Table 1. First ionisation energy of some elements
Element	IE (kJ/mol)
gadolinium (Gd)	593
platinum (Pt)	864
zinc (Zn)	906
lanthanum (La)	538
Bk	598
iodine (I)	1008
hafnium (Hf)	659
neon (Ne)	2081
plutonium (Pu)	581
silver (Ag)	731